Formula; Symmetry; System; experimental value; Functional; Remark; Average volume per atom [Å3/atom]
TmYO2(O2); Cm, no. 8; -; -; DFT-r2SCAN; -; 12.5
pyrochlore lanthanum hafnate; -; -; -; DFT-r2SCAN; -; 14.2
LiMgInO3; Imm2, no. 44; -; -; DFT-HSE06; -; 10.2
MgCd3SeTe3; P3m1; -1.2% biaxial strain in the (0001) plane; -; DFT (LDA); -; 30.8
CuInSn6; R-3, no. 148; -; -; SevenNet-l3i5 (machine-learned potential); doubtful: it relaxed to a cell whose proportions differ from the given one's by over 8%; 26.4
SrCo2NbN3; P4/nmm, no. 129; -; -; DFT-r2SCAN; -; 13.5
orthorhombic La327; Cmcm, no. 63; -; volume = 12.56 Å³/atom (diffraction); r²SCAN+U; -; 12.7
Pr2Fe2O3Se2; I4/mmm; +1.5% biaxial strain in the (001) plane; -; PET-OMat-S (machine-learned potential); -; 18.0
Ti2PSe2; R-3m, no. 166; -; -; DFT-r2SCAN; -; 19.8
Ni3Sn-type lanthanum trialuminide; P63/mmc, no. 194; -; -; DFT-PBEsol; -; 21.7
Cd2HgSTe2; Imm2, no. 44; -; -; Stillinger-Weber (force field); -; 30.7
In2GaNpBr6; R3, no. 146; -; -; r²SCAN+rVV10; -; 35.4
ScHfP2; R-3m, no. 166; -; -; PET-MAD-S 1.6 (machine-learned potential); -; 18.3
BaSrAg2P2; P-3m1, no. 164; -; -; PBEsol+D3(BJ); -; 22.8
HfCoSi; P4/nmm, no. 129; -; -; DFT-r2SCAN; -; 14.5
mückeite (BiCuNiS3); -; -; -; DFT-r2SCAN; -; 19.1
15R-ZnS; R3m; +4.5% biaxial strain in the (0001) plane; unstrained ZnS (15-layer polytype, R3m): volume = 19.85 Å³/atom (diffraction); Stillinger-Weber (force field); -; 20.6
TaMnPd6; P4/mmm, no. 123; at p = 10 GPa; -; DFT-r2SCAN; -; 14.4
SrCuScTe3; Cmcm, no. 63; -; -; r²SCAN+rVV10; -; 27.5
RbTl2TaSe4; I-42m, no. 121; -; -; PET-OMat-S (machine-learned potential); -; 34.7
CsCeCdSe3; Cmcm, no. 63; -; volume = 32.91 Å³/atom (153 K, diffraction); vdW-DF2; -; 36.5
CoAlSi; P21/m, no. 11; -; -; DFT-r2SCAN; -; 13.4
Hf4Nb4Mo; I4/mmm; -; -; DFT-PBEsol; -; 18.8
MgSi4C4; R-3m, no. 166; -; -; HSEsol; -; 10.7